## C14H12BClN2O2 [C2/m]
r2SCAN+rVV10 results
density-of-states mass of conduction electrons: 14 m₀
electron effective density of states (Nc) at 300 K: 1.4e+21 cm⁻³
ΔE to next CB: 0.54 eV
hole mass: 27 m₀
m_dh*: 18 m₀
N_V (300 K): 1.9e+21 cm⁻³

## α-Ga2O3 [R-3c], +2.25% shear strain between [11-20] and [1-100]
HSE06 results
calculated bandgap energy: 4.5 eV
lab value: unstrained Ga2O3 (α, corundum, R-3c): band gap 5.1 eV

## LaCrGe3 [P63/mmc]
r2SCAN results
remark: metallic, and in good metals electrons carry most of the heat
B/G ratio: 1.38
compressional wave velocity: 4.72 km/s
shear sound velocity: 2.86 km/s
v_m: 3.17 km/s
Θ_D: 348 K
theoretical minimum κ_L: 0.79 W/(m·K)
lab value: Debye temperature 253 K (polycrystal, calorimetric, relaxation calorimetry)

## Ta2Mn3Ni [R-3m]
r2SCAN results
N(E_F): 0.88 per eV per atom

## stannite Cu2CdGeTe4, n-type carriers
r2SCAN + SOC results
remark: The undoped crystal's own electrons and holes change the coefficient by 10 μV/K or more up to 10¹⁹ per cm³ at 300 K, up to 10¹⁹ at 600 K and up to 10²⁰ at 900 K, and the second set's often at heavier doping and lower temperature too. Those values hang on the gap, and on giving electrons and holes the same relaxation time. r2SCAN usually makes a gap too narrow. HSE06 gives these bands a gap of 0.48 eV
maximum power factor divided by relaxation time at 300 K: 3.6 ×10¹⁰ W/(m K² s)
maximum power factor divided by relaxation time at 600 K: 9.8 ×10¹⁰ W/(m K² s)
maximum power factor divided by relaxation time at 900 K: 15 ×10¹⁰ W/(m K² s)

## ordered InP0.2As0.6Sb0.2 [C2], substitutional germanium impurity at the arsenic site (site 2 of 3), site fraction 1/9
PET-OMat-S+D3(BJ) (machine-learned potential) results
ΔE_sub: 1.0 eV

## MnAl5 [P-62m]
r2SCAN results
average spin moment per Mn atom including induced moments: 2.08 Bohr magnetons

## Rb2Hg3S4 [Ibam], substitutional lithium impurity at the mercury site, at (0, 0, 0.25), Wyckoff 4a
r2SCAN+rVV10 with HSE06 band edges results
E(−/+) - E_VBM: 0.81 eV
E_CBM - E(−/+): 1.91 eV